Formula, Symmetry, System, expt., Method, Calculated VBM–CBM gap [eV]
C3H9NO3S, P212121, -, -, HSE06 hybrid DFT, 7.63
Cs2 La1 O6 Pu1, Fm-3m, -, -, HSE06 hybrid DFT, 3.04
B1 Co1 O3, R-3c, -, -, HSE06 hybrid DFT, 3.29
Au1 Bi1 Ca1, P6_3mc, -, -, HSE06 hybrid DFT, 0.00
AgAlGeS4, I-4, -, -, GW (G₀W₀@r2SCAN), 3.69
Li6 O7 Si2, P-42_1m, -, -, HSE06 hybrid DFT, 6.71
pyrophyllite dehydroxylate (Al2Si4O11), -, +2.25% biaxial strain parallel to (001), -, rev-vdW-DF2, 4.01
Co4 Fe1 Ni12 Pt1, P-1, "+2% [100] uniaxial strain, lateral dimensions fixed", -, HSE12, 0.00
Cd3 In3 P3 S1 Se2, Cm, under 0.5 GPa, -, HSE06 hybrid DFT, 1.46
Ba1 Cr1 F7, P2_1/c, -, -, HSE06 hybrid DFT, 0.11
Si2 Sn1, I4_1/amd, cell parameters taken from GeSi2, -, SOGGA11, 0.00
AsN9, R-3, on the lattice of SbN9, -, DSH, 5.95
ordered AgAlTe0.5Se1.5, C2, -, -, HSE06 hybrid DFT, 2.20
In5CN4, I4/m, +1.5% biaxial strain in the (110) plane, -, r2SCAN meta-GGA, 0.00
Fe2 O4 Sr1, P2_1/c, -, -, HSE06 hybrid DFT, 4.51
C18H18N4O10S2, P-1, -, -, HSE06 hybrid DFT, 3.43
MnGa2Br4Cl4, C2/m, -, -, HSE06 hybrid DFT, 4.47
MgY2SiN4, I-42m, -, -, HSE06 hybrid DFT, 2.37
Fe1 O10 Pa4, I4/m, -, -, HSE06 hybrid DFT, 0.00
La2 O7 Pd2, Fd-3m, -, -, HSE06 hybrid DFT, 2.04
Ac1 Gd1 O3, Pnma, -, -, r2SCAN meta-GGA, 4.68
Bi1 Mn3 O6, P-1, -, -, HSE06 hybrid DFT, 0.93
F6 Hg1 Zr1, R-3, -, -, HSE06 hybrid DFT, 5.98
Al1 In3 N5 Y1, R3m, -, -, HISS, 2.01
Ag4 Ni1, Immm, -, -, HSE06 hybrid DFT, 0.00
Lu1 N2 O4 Ti2 Y1, C2, -, -, HSE06 hybrid DFT, 2.56
AlSb, F-43m, -2% uniaxial strain along [111], unstrained AlSb (F-43m): band gap = 1.6 eV (300 K), HSE06 hybrid DFT, 1.60
ordered Cd0.4Zn0.6Te, I-4m2, -, "Cd0.4Zn0.6Te (alloy, zincblende, F-43m): optical gap = 1.7 eV (film, direct, thermally evaporated, annealed at 400 C in Ar, UV-VIS-NIR spectroscopy)", M05, 2.57
Ag2 Al3 Y2, C2/m, -, -, HSE06 hybrid DFT, 0.00
kesterite Cu2ZnGeSe4, -, r2SCAN-optimized structure, "band gap = 1.38 eV (powder, diffuse reflectance)", r2SCANh, 0.91
Pt2 Rb1 Se3, R-3m, -, -, r2SCAN meta-GGA, 1.19
ordered BeTe0.25Se0.75, Pmn2_1, -, -, r2SCAN+rVV10, 3.23